Simulation summary

r2SCAN gives Na2CoFe2O5 (Cc, no. 9) a net magnetic moment of 0.0 μB per atom.
r2SCAN predicts that Th4Pa3Re3 (P6_3mc, no. 186) has a bulk modulus of 93 GPa.
PET-OMAD-S+D3(BJ) (machine-learned potential) gives a sheet of ZrNCl (R-3m, no. 166) (layer count 2) a cleavage energy of 0.5 J/m².
r2SCAN+U fit to orders gives Mn5Br8 (C2/m, no. 12) (transition: Curie) a Curie-Weiss temperature by the fit to orders of -327 K.
PBEsol predicts that GaInN2 (I-42d, no. 122) has a hole mass (harmonic mean over directions) of 0.165 m_e, a shear modulus (Hill average) of 75.46 GPa, a Young's modulus (Hill average) of 195.4 GPa, an elastic constant C11 of 220.3 GPa and an elastic constant C12 of 129.9 GPa.
r2SCAN predicts that PbMg(TeO3)2 (R-3) has a density of 6.22 g/cm³, an energy above competing phases of 249 meV/atom and a cohesive energy of 3.93 eV/atom.
r2SCAN gives wolframite InTaO4 (P2/c) a static dielectric constant of 17.
LDA predicts that zinc-blende TiC (F-43m, no. 216) has a computed band gap of 0.3 eV.
r2SCAN gives MgPH2Br (Pmmn) a density of 2.11 g/cm³, an energy above competing phases of 32 meV/atom and a cohesive energy of 2.86 eV/atom.
GLLB-SC gives Li3Sb (Fm-3m) (+5.4% shear strain between [001] and [110]) (remark: doubtful: differences from other cells or methods may come from unequal k-meshes, smearings or other settings) a mean electron effective mass of 0.36 electron masses.
PBEsol predicts that HfTiC2 (P4/mmm) has a volume of 11 Å³ per atom.
r2SCAN gives K2TeI2Cl4 (I4/m, no. 87) a net magnetic moment of 0.0 μB per atom.
r2SCAN+rVV10 predicts that K3Cu4Se4 (P-6m2, no. 187) has a density of 4.07 g/cm³, an energy above competing phases of 85 meV/atom, a cohesive energy of 3.41 eV/atom and a states at Fermi level of 0.20 per eV per atom.
PBE predicts that TlCu2S2 (I4/mmm) has a net magnetic moment of 0.0 μB per atom.
PET-MAD-S 1.6 (machine-learned potential) gives KLaO2 (R-3m, no. 166) a volume of 19 Å³ per atom. Measurements on it find a volume of 18.49 Å³/atom (diffraction).
r2SCAN+U predicts that Ba2CoNbO6 (I4/mmm, no. 139) has a density of 6.51 g/cm³ and an energy above competing phases of 19 meV/atom.
r2SCAN+rVV10 predicts that Cs2LiCrBr6 (P-3m1) has a largest atomic moment of 2.84 μB, a magnetisation of 0.00 T and a lead of parallel spins over the best other order of -2 meV per magnetic atom.
r2SCAN predicts that CaCu5-type ThFe5 has a formation energy of 0.0 eV per atom.
r2SCAN+rVV10 predicts that half-Heusler LiZnSb has a volume of 20 Å³ per atom.
r2SCAN, of the electrons alone, at long wavelengths predicts that MgZrF6 (Fm-3m, no. 225) has a refractive index of 1.398 and a birefringence of 0.000.
r2SCAN+rVV10 gives Ta2Te3 (C2/m) (no spin) a density of 9.34 g/cm³, a cohesive energy of 5.26 eV/atom and a states at Fermi level of 0.318 per eV per atom.
PBEsol predicts that B8PN7 (P3m1) has a formation energy of -1.0 eV per atom.
PBE gives GdMgAgZn (F-43m, no. 216) a largest atomic moment of 7.04 μB, a magnetisation of 0.00 T, a size of the spin polarisation at Fermi level of 0.0 % and a lead of parallel spins over the best other order of -12 meV per magnetic atom.
HSE06+D3 predicts that Cd2SBr2 (I-4m2, no. 119) has a computed least direct gap of 3.05 eV and a density of 4.76 g/cm³.